Calculations on C10H8Dy2N4O14S in C2/c with r²SCAN+rVV10 yield a volume of 10.8 Å³/atom. With hybrid DFT (HSE06), we obtain for PbHo2O2 in Cmcm a volume of 20.4 Å³/atom. With DFT (r2SCAN), we obtain for SrSn2Se5 in Pna21 a volume of 28.9 Å³/atom. With Stillinger-Weber (force field), we obtain for ordered Cd0.25Zn0.75Se0.75Te0.25 in R3m a volume of 25.3 Å³/atom. With r²SCAN+rVV10, we obtain for SbP4 in P2/m a volume of 22.1 Å³/atom. Calculations on BaFeO4 in Pnma with r²SCAN+U yield a volume of 15.2 Å³/atom. When BaFeO4 (Pnma) is measured, the volume is 15.08 Å³/atom (diffraction). Calculations on La2Pd3Ga4Si in P-4m2 with DFT (r2SCAN) yield a volume of 19.5 Å³/atom. Calculations on Fe2Pd3Ni3 in Pmmm with DFT (PBEsol) yield a volume of 12.4 Å³/atom. Calculations on MnFeRhGe in F-43m (-1.6% biaxial strain in the (111) plane) with DFT (r2SCAN) yield a volume of 12.4 Å³/atom. With r²SCAN+rVV10, we obtain for KNaLaNbO5 in P4/nmm a volume of 15.2 Å³/atom. As measured, KNaLaNbO5 (P4/nmm) has a volume of 15.55 Å³/atom (diffraction). Calculations on Hg3TeS2 in Cc with r²SCAN+rVV10 yield a volume of 28.4 Å³/atom. With DFT (r2SCAN), we obtain for Sr2CaZn4Ga3 in P-4m2 a volume of 22.5 Å³/atom. Calculations on Ir2Ag3 in R-3m with DFT (PBEsol) yield a volume of 15.3 Å³/atom. With DFT (r2SCAN), we obtain for Ba4Pd3Pt in Pmm2 a volume of 30.3 Å³/atom. Calculations on CsKPdGe2 in P-6m2 (-1% biaxial strain in the (10-10) plane) with DFT (r2SCAN) yield a volume of 41.9 Å³/atom. Calculations on NaLiGa6Sn2P8 in P3m1 with r²SCAN+rVV10 yield a volume of 21.4 Å³/atom. Calculations on ordered Hf0.5Zr0.5VGe in I4mm with DFT (r2SCAN) yield a volume of 16.7 Å³/atom. With DFT (r2SCAN), we obtain for ordered YIn0.5Al0.5 in Amm2 a volume of 26.9 Å³/atom. With DFT (PBEsol), we obtain for La3Pd2Ge2 in Immm a volume of 24.5 Å³/atom. With DFT (r2SCAN), we obtain for CaMg8Ga4 in I4/mmm a volume of 20.9 Å³/atom. With MACE-MPA-0 (machine-learned potential), we obtain for V8Mo in I4/mmm a volume of 13.6 Å³/atom. Calculations on Rb2InBiI6 in R3 (at 1 GPa) with MACE-MPA-0+D3(BJ) (machine-learned potential) (remark: doubtful: it relaxed to a cell whose proportions differ from the given one's by over 8%) yield a volume of 42.4 Å³/atom. With r²SCAN+rVV10, we obtain for SnGe3Se4 in P3m1 (remark: doubtful: it relaxed to a cell whose proportions differ from the given one's by over 8%) a volume of 27.5 Å³/atom. With DFT (PBEsol), we obtain for Ta5VSn6 in C2/m a volume of 22.1 Å³/atom. Calculations on Sr2TiWO6 in P-1 with r²SCAN+U yield a volume of 12.4 Å³/atom. With HSEsol, we obtain for Pt8NiPd in P4/m (+1.6% biaxial strain in the (001) plane) (remark: doubtful) a volume of 14.7 Å³/atom. With DFT (r2SCAN), we obtain for Ga2Al5As2Sb5 in R3m a volume of 27.4 Å³/atom. Calculations on Lu2RhCuGe4 in Amm2 with DFT (r2SCAN) yield a volume of 18.1 Å³/atom. Calculations on Sc2NaInSe4 in P2/m with DFT (LDA) yield a volume of 22.6 Å³/atom. With MACE-MPA-0+D3(BJ) (machine-learned potential), we obtain for Ba4Hf3O10 in I4/mmm (at 4 GPa) a volume of 15.1 Å³/atom. With DFT (r2SCAN), we obtain for Mn2RhB2 in Cmmm a volume of 10.0 Å³/atom. Calculations on Sr6N3HCl2 in P-3m1 with DFT (r2SCAN) yield a volume of 21.9 Å³/atom.